{"compound": "Li2SnO3", "space_group": "C2/m, monoclinic", "method": "r2SCAN+rVV10", "enthalpy of formation [eV/atom]": -2.11}
{"compound": "MgHfF6", "space_group": "P312, trigonal", "method": "PBE0", "enthalpy of formation [eV/atom]": -3.86}
{"compound": "Li3AgGe", "space_group": "R3m, rhombohedral", "method": "r2SCAN+rVV10", "enthalpy of formation [eV/atom]": -0.29}
{"compound": "CdZn7", "space_group": "P-6m2, hexagonal", "method": "r2SCAN", "enthalpy of formation [eV/atom]": 0.05}
{"compound": "Zr5Pt3Sn", "space_group": "P63/mcm, hexagonal", "method": "PBE", "enthalpy of formation [eV/atom]": -0.72}
{"compound": "AgFeO2", "space_group": "Pna21, orthorhombic", "method": "r2SCAN+U", "enthalpy of formation [eV/atom]": -1.08}
{"compound": "Pd4S", "space_group": "P-421c, tetragonal", "method": "r2SCAN+rVV10", "enthalpy of formation [eV/atom]": -0.23, "experimental value": "formation enthalpy = -68 kJ/mol (298 K, thermochemical tables)"}
{"compound": "NiB", "space_group": "Cmcm", "system": "no spin", "method": "r2SCAN", "enthalpy of formation [eV/atom]": -0.24, "experimental value": "NiB (Cmcm): formation enthalpy = -46 kJ/mol, or -0.2384 eV/atom (quoted from thermochemical reference data)"}
{"compound": "FePdF5", "space_group": "P-1, triclinic", "method": "r2SCAN+U", "enthalpy of formation [eV/atom]": -2.08}
{"compound": "CaPtGa", "space_group": "Pnma, orthorhombic", "method": "r2SCAN", "enthalpy of formation [eV/atom]": -0.99}
{"compound": "Zn2Al", "space_group": "Cmmm, orthorhombic", "method": "r2SCAN", "enthalpy of formation [eV/atom]": 0.04}
{"compound": "CuPtO3", "space_group": "Cmmm, orthorhombic", "method": "PBE", "enthalpy of formation [eV/atom]": -0.45}
{"compound": "Co3Ga", "space_group": "P63/mmc, hexagonal", "method": "r2SCAN", "enthalpy of formation [eV/atom]": -0.01}
{"compound": "Th2OCl", "space_group": "P-3m1, trigonal", "method": "r2SCAN+rVV10", "enthalpy of formation [eV/atom]": -2.13}
{"compound": "W2GeSi", "space_group": "P-6m2, hexagonal", "method": "LDA", "remark": "doubtful: it includes the strain energy of another functional's geometry", "enthalpy of formation [eV/atom]": 0.00}
{"compound": "VRuSi", "space_group": "P-62m, hexagonal", "method": "PW91", "remark": "doubtful: it includes the strain energy of another functional's geometry", "enthalpy of formation [eV/atom]": -0.44}
{"compound": "HfV2Sn", "space_group": "Fm-3m, cubic", "method": "r2SCAN", "enthalpy of formation [eV/atom]": -0.33}
{"compound": "SnIn2", "space_group": "Fm-3m, cubic", "method": "PBEsol", "enthalpy of formation [eV/atom]": 0.06}
{"compound": "CsTlO2", "space_group": "R-3m", "method": "r2SCAN", "enthalpy of formation [eV/atom]": -0.79}
{"compound": "LiCaAlF6 (LiCAF)", "method": "PBE0", "enthalpy of formation [eV/atom]": -3.75}
{"compound": "RbClO4", "space_group": "Cmcm, orthorhombic", "method": "r2SCAN", "enthalpy of formation [eV/atom]": -0.71, "experimental value": "RbClO4 (Pnma): formation enthalpy = -437.19 kJ/mol (298 K)"}
{"compound": "Al2NP", "space_group": "R3m", "method": "r2SCAN", "remark": "doubtful: it includes the strain energy of another functional's geometry", "enthalpy of formation [eV/atom]": -0.83}
{"compound": "RaB2O3F2", "space_group": "P321, trigonal", "method": "HSE06", "enthalpy of formation [eV/atom]": -2.98}
{"compound": "AgScS2", "space_group": "Pbcn", "method": "r2SCAN+rVV10", "enthalpy of formation [eV/atom]": -1.36}